Benchmark for Cu3As (I-43d)

### Lattice constant a
| source | value | notes |
|---|---|---|
| DFT (LDA) | 9.417 Å | calculated |
| measured | 9.59 Å | cubic, domeykite |
| measured | 9.619 Å | domeykite, cubic |
| measured | 9.611 Å | domeykite |
| measured | 9.592 Å | domeykite |

### Heat capacity at 300 K
| source | value | notes |
|---|---|---|
| r2SCAN, quasi-harmonic to first order, at constant pressure, with the electrons' part, if any | 99.2 J/(K mol Cu3As) | calculated |
| measured | 102 J/(mol K) | heat capacity, domeykite |

### Volume
| source | value | notes |
|---|---|---|
| DFT-PBEsol | 13.4 Å³/atom | calculated |
| DFT-r2SCAN | 13.7 Å³/atom | calculated |
| DFT (LDA) | 13.05 Å³/atom | calculated |
| PET-OMAD-S (machine-learned potential) | 13.45 Å³/atom | calculated |
| measured | 13.91 Å³/atom | diffraction |

### Density
| source | value | notes |
|---|---|---|
| DFT-PBEsol | 8.22 g/cm³ | calculated |
| DFT (LDA) | 8.45 g/cm³ | calculated |
| DFT-r2SCAN | 8.04 g/cm³ | calculated |
| measured | 8.05 g/cm³ | domeykite, 294 K |